compound & method & unit-cell volume [Å³] \\
\hline
LaAl3Pd2 (P6/mmm, Z = 1, diffraction) & experiment & 111.1 \\
C7H10NO5P (P-1, 48 atoms per cell, 100 K, diffraction) & experiment & 442.8 \\
Ir (fcc, Fm-3m, 4 atoms per cell) & experiment & 55.87 \\
Ti5Ge3 (Mn5Si3 type, P63/mcm, Z = 2, X-ray diffraction) & experiment & 256.9 \\
ZnO (wurtzite, P63mc, 4 atoms per cell, 298 K) & experiment & 47.69 \\
LaCo2Si2 (I4/mmm, 10 atoms per cell, diffraction) & experiment & 162.7 \\
KTe3O6F (R-3, hexagonal axes, 66 atoms per cell, diffraction) & experiment & 1073 \\
LiGaSe2 (I-42d, 16 atoms per cell, powder X-ray diffraction) & experiment & 368.5 \\
VSe2 (1T trigonal, P-3m1, Z = 1, powder x-ray diffraction) & experiment & 59.55 \\
CeAlPt (Pnma, 12 atoms per cell, diffraction) & experiment & 250.6 \\
Gd3Sc2Ga3O12 (garnet, Ia-3d, 160 atoms per cell) & experiment & 1967 \\
KCdGeAs2 (P-1, 20 atoms per cell, 173 K, diffraction) & experiment & 522.7 \\
H11C6N3 (C2/c, Z = 8, 193 K, diffraction) & experiment & 1383 \\
SrLiH3 (inverse cubic perovskite, Pm-3m, 5 atoms per cell, 298 K, XRD) & experiment & 56.31 \\
Ag2HC2S2N2Cl (P21/c, Z = 4, 291 K, diffraction) & experiment & 682.7 \\
Mn2VO4 (spinel, Fd-3m, 56 atoms per cell) & experiment & 630.5 \\